1. Mg3Zn4S5Se2 (R3m): DFT (r2SCAN) (remark: without LO-TO splitting) maximum zone-center phonon frequency (no LO-TO splitting) 403 cm-1
2. wurtzite GaAs (P63mc), +4.5% shear strain between [0001] and [11-20]: PET-MAD-S 1.6 (machine-learned potential) (remark: without LO-TO splitting) maximum zone-center phonon frequency (no LO-TO splitting) 262 cm-1; vs experiment: GaAs (P63mc): highest zone-centre phonon 267 cm⁻¹ (nanostructure, Raman scattering at room temperature)
3. CGe2Si5 (P3m1), under +1.5% shear between [11-20] and [1-100]: DFT (r2SCAN) (remark: without LO-TO splitting) maximum zone-center phonon frequency (no LO-TO splitting) 636 cm-1
4. ScMn2Si2 (I4/mmm), on the lattice of ErMn2Si2: DFT (r2SCAN) (remark: doubtful; without LO-TO splitting) maximum zone-center phonon frequency (no LO-TO splitting) 386 cm-1
5. CaRuAs (P4/nmm): rVV10 (remark: without LO-TO splitting) maximum zone-center phonon frequency (no LO-TO splitting) 227 cm-1
6. Ca3Cu2Zn2As4 (P-3m1): DFT (r2SCAN) (remark: without LO-TO splitting) maximum zone-center phonon frequency (no LO-TO splitting) 247 cm-1
7. SrCa2O3 (P-3m1): rigid-ion Morse (force field) (remark: without LO-TO splitting) maximum zone-center phonon frequency (no LO-TO splitting) 542 cm-1
8. HfZrSnS6 (R3), at a pressure of 2 GPa: rVV10 (remark: without LO-TO splitting) maximum zone-center phonon frequency (no LO-TO splitting) 327 cm-1
9. Sr6Te3SeS2 (C2/m): r2SCAN+rVV10 (remark: without LO-TO splitting) maximum zone-center phonon frequency (no LO-TO splitting) 194 cm-1
10. CdPt3O6 (Cmmm): DFT (r2SCAN) (remark: without LO-TO splitting) maximum zone-center phonon frequency (no LO-TO splitting) 690 cm-1
11. Mg4MnSe2Te3 (Imm2): PET-OMat-S (machine-learned potential) (remark: not the ground state; without LO-TO splitting) maximum zone-center phonon frequency (no LO-TO splitting) 293 cm-1
12. ordered In0.25Al0.75N (P3m1), at a pressure of 4 GPa: DFT (r2SCAN) (remark: without LO-TO splitting) maximum zone-center phonon frequency (no LO-TO splitting) 855 cm-1